DFT results

- ScGaAl [Pnma]: DFT-r2SCAN ΔHf -0.59 eV per atom
- BeCr2O4 [Pnma, No. 62]: Boltzmann equation in r2SCAN+U fraction of the lattice thermal conductivity from wave-like tunneling at 300 K in r2SCAN with a Hubbard U correction 0.85 %, r2SCAN+U average phonon linewidth-to-frequency ratio at 300 K 0.4 %
- MnPtFe4 [Cmmm]: DFT-r2SCAN net magnetic moment μ 2.55 μB per atom
- Sr3MgPtO6 [R-3c, No. 167], substitutional lithium impurity at the magnesium site (Li_Mg): r2SCAN with HSE06 band edges (remark: further charges may be stable) PL FWHM (300 K, electron capture, initial charge 0) 0.54 eV
- a-Al42.86N14.29O42.86, substitutional gallium impurity at the aluminum site (Ga_Al), avg. over sites: DFT-HSE06 (remark: this method failed its lab check in oxides; a learned potential made the glass) effective correlation energy U_eff at q = -1 -1.69 eV
- Ba2Zr7O16 [R-3, No. 148], vacant barium site (Va_Ba): r2SCAN with HSE06 band edges number of unpaired electrons per defect of charge +3 1, number of unpaired electrons per defect of charge +1 1, number of unpaired electrons per defect of charge 0 0.00, number of unpaired electrons per defect of charge -2 0.00
- SrRu2SiP [I4mm, No. 107], substitutional copper impurity at the ruthenium site (Cu_Ru), 1/10 substitution: DFT-PBEsol lattice parameter a 4.083 Å, unit-cell parameter c 10.33 Å, mean distance between the dopant and its 4 nearest neighbours 2.415 Å, ΔV/V (per-atom volumes) -0.390 %
- Cd2Sn2SbAs3 [C2]: r2SCAN + spin-orbit coupling (remark: The undoped crystal's own electrons and holes change the coefficient by 10 μV/K or more up to 10¹⁹ per cm³ at 300 K, up to 10¹⁹ at 600 K and up to 10²⁰ at 900 K, and the second set's often at heavier doping and lower temperature too. Those values, of which some even have their sign reversed, hang on the gap, and on giving electrons and holes the same relaxation time. r2SCAN usually makes a gap too narrow. HSE06 gives these bands a gap of 0.11 eV) undoped Seebeck coefficient at 300 K in the density-of-states scattering model -93 μV/K, undoped Seebeck coefficient at 600 K in the density-of-states scattering model -58 μV/K, undoped Seebeck coefficient at 900 K in the density-of-states scattering model -44 μV/K
- TiSi(210) [Pnma] on ZnWO4(010) [P2/c]: r2SCAN+rVV10 (remark: this method failed a lab check: work of separation) work of separation 0.95 J m⁻²
- RhPt3Zn [Cmcm, No. 63]: DFT-r2SCAN worst-axis ρ0λ 25.2 ×10⁻¹⁶ Ω m²
- HfCu3Si2 [C2/m]: DFT-r2SCAN elastic stiffness constant C46 8.2 GPa
- Sr2NiSn2 [C2/m, No. 12]: DFT-r2SCAN density of states at the Fermi energy 0.63 per eV per atom
- TlNiSbCl6 [P312, No. 149]: r2SCAN+U+rVV10 ΔE to next VB (same spin) 0.10 eV
- SrO2 [Immm, No. 71], [100] axis strained uniaxially by -2%: DFT-PBEsol (remark: without LO-TO splitting) highest optical phonon frequency at Γ 902 cm-1; vs experiment: unstrained SrO2 (I4/mmm): highest zone-centre phonon = 865 cm⁻¹ (powder, Raman)
- C7H11NO4S [P-1]: r2SCAN+rVV10 theoretical Eg^dir 4.39 eV
- crystalline HfZrC2 on amorphous HfSiO4: DFT-r2SCAN (remark: a learned potential made the glass) work function of the separated electrode 3.991 eV, work of separation with slabs frozen at the interface geometry 1.195 J m⁻²